Simulation summary

| Crystal | Space group | System | Functional | Computed energy gap [eV] | lab value |
|---|---|---|---|---|---|
| Cl2SSn2 | P2_1/m, monoclinic | - | r2SCAN+rVV10 | 1.65 | - |
| GaCrO3 | C2/c | - | DFT-HSE06 | 4.66 | - |
| BiNiO3 | P2_1/m, monoclinic | - | DFT-HSE06 | 1.49 | BiNiO3 (triclinic distorted perovskite, P-1): band gap 1.1 eV (powder, soft X-ray emission and absorption) |
| O6Pb2SbY | C2/m, monoclinic | - | DFT-HSE06 | 3.36 | - |
| BaCN2 | R-3m, rhombohedral | (0001)-plane biaxial strain: +1%, cell clamped out of plane | LC-ωPBE | 9.12 | - |
| cubic perovskite Cl3CsMg | - | - | DFT-r2SCAN | 4.95 | Cl3CsMg (P63/mmc): band gap 8.5 eV |
| Ba2Bi4Mg2Th | C2/m, monoclinic | - | DFT-HSE06 | 0.22 | - |
| Sc3SbS | C2/c | - | DFT-r2SCAN | 0.00 | - |